MgZrN2 [I41/amd] was studied in HSE06, where its computed least direct gap equals 1.61 eV and its density equals 5.26 g/cm³.
BeGa2Se4 [I-4] was studied in r2SCAN+rVV10, where its volume equals 22.0 Å³ per atom.
Within PBE, Cd2STe [P-4m2] ((001)-plane biaxial strain: +1.5%, cell clamped out of plane) is found to have an energy relative to the unstrained cell of 4.098 meV/atom and a mean in-plane stress, positive in tension of 1.290 GPa.
hexagonal close-packed Y was studied in PET-OMAD-S (machine-learned potential), where its volume equals 31.3 Å³ per atom. When it is measured, the volume is 33.01 Å³/atom (diffraction).
Within HSE06, otavite (CdCO3) [R-3c] is found to have a volume of 11.6 Å³ per atom. Experiment gives it a volume of 11.39 Å³/atom (diffraction).
Within PBEsol, YSc [Fd-3m] is found to have a rise of pressure for each kelvin at fixed volume and 300 K by PBEsol of 1.55 MPa/K and an absolute value of the change of pressure for each kelvin at fixed volume and 300 K by PBEsol of 1.55 MPa/K.
Within r2SCAN, KGa3 [I-4m2] is found to have a density of 4.33 g/cm³, an energy above competing phases of -29 meV/atom and a cohesive energy of 2.57 eV/atom.
Bi4Ni3Se3 [R-3m] was studied in r2SCAN, where its density equals 8.78 g/cm³, its energy above competing phases equals 152 meV/atom, its cohesive energy equals 3.15 eV/atom and its states at Fermi level equals 0.31 per eV per atom.
Within r2SCAN, of the electrons alone, at long wavelengths, BiSbF6 [Pm] is found to have a refractive index of 1.738 and a birefringence of 0.079.
AlGa3P4 [P-43m] was studied in LDA (remark: doubtful: it includes the strain energy of another functional's geometry), where its energy of mixing from GaP and AlP in the F-43m structure equals 3.047 meV/atom.
Within r2SCAN+rVV10, Na4Mg4Bi3Sb [P4mm] is found to have a density of 4.62 g/cm³, an energy above competing phases of 1 meV/atom and a cohesive energy of 2.40 eV/atom.
antiperovskite CoNi3N was studied in r2SCAN, where its magnetic moment equals 0.63 μB per atom.
K2CuTaSe4 [Fddd] was studied in r2SCAN+rVV10, where its magnetic moment equals 0.00 μB per atom.
Within PET-OMAD-S (machine-learned potential), fluorite-type NbH2 [Fm-3m] (remark: without LO-TO splitting) is found to have a highest zone-center phonon of 1283 cm⁻¹.
Within SCAN, cubic SrF2 [Fm-3m] (P = 20 GPa) (remark: doubtful) is found to have a hole mass (harmonic mean over directions) of 2.875 m_e.
Within r2SCAN+rVV10, AgVP2Se6 [C2] is found to have an exfoliation energy of 15.3 meV/Å².
Within r2SCAN, RbK(BrO3)2 [R3m] is found to have a volume of 17.5 Å³ per atom.
Within r2SCAN, HfSiC2 [R3m] (ε_biax = -2.4% in the (0001) plane) is found to have an energy relative to the unstrained cell of 17.48 meV/atom and a mean in-plane stress, positive in tension of -9.253 GPa.
rock salt CaS (ε_biax = +0.8% in the (111) plane) was studied in PBEsol, where its energy relative to the unstrained cell equals 1.016 meV/atom and its mean in-plane stress, positive in tension equals 0.916 GPa.
Within r2SCAN, LiYSn [P63/mmc] is found to have a formation energy of -0.70 eV per atom.
Zr10NiSnAs4 [I422] was studied in PBE, where its magnetic moment equals 0.00 μB per atom.
RuPo2 [Pnnm] was studied in HSE06, where its computed least direct gap equals 0.99 eV.
6R-CaSi2 [R-3m] was studied in r2SCAN, where its formation energy equals -0.43 eV per atom. In experiments on it, the formation enthalpy is -151 kJ/mol (C12, 298 K).
Within HSE06@PBE, a two-dimensional crystal of W2SSe3 [P2/m] (layer count 2) is found to have a surface electron affinity of 3.61 eV.
Hg2STe [R3m] was studied in PBEsol, where its lowest optical phonon at the zone centre (negative if imaginary) equals 19.31 cm⁻¹.
Within RPBE, a Pd2Ga3(01-11) slab [P-3m1] is found to have an adsorption energy of C by RPBE of 4.12 eV, an adsorption energy of CH3 by RPBE of 0.76 eV and an adsorption energy of C less that of CH3 by RPBE of 3.36 eV.
Within PBE0, RbMgInF6 [F-43m] is found to have a band gap by PBE0 of 8.40 eV.
PbCu(OH)4 [Pc] was studied in r2SCAN+rVV10 (remark: the magnetic order is undecided), where its largest atomic moment equals 0.66 μB, its magnetisation equals 0.11 T and its lead of parallel spins over the best other order equals 0.0 meV per magnetic atom.
Within GFN1-xTB (tight binding), w-BN [P63mc] (at 5 GPa) is found to have a volume of 5.8 Å³ per atom. Measurements on BN (F-43m) at ambient pressure find a volume of 5.91 Å³/atom (diffraction).
KTl4Se2I [I4/mcm] was studied in r2SCAN+rVV10, where its formation energy equals -0.72 eV per atom.
Within r2SCAN, EuTiO3 [I4/mcm] is found to have a volume of 11.8 Å³ per atom. In experiments on EuTiO3 (Pm-3m), the volume is 11.91 Å³/atom (diffraction).
Within r2SCAN+rVV10, CdSiAs2 [Pna21] is found to have a formation energy of -0.18 eV per atom. Experiment gives CdSiAs2 (I-42d) a formation enthalpy of -74.5 kJ/mol.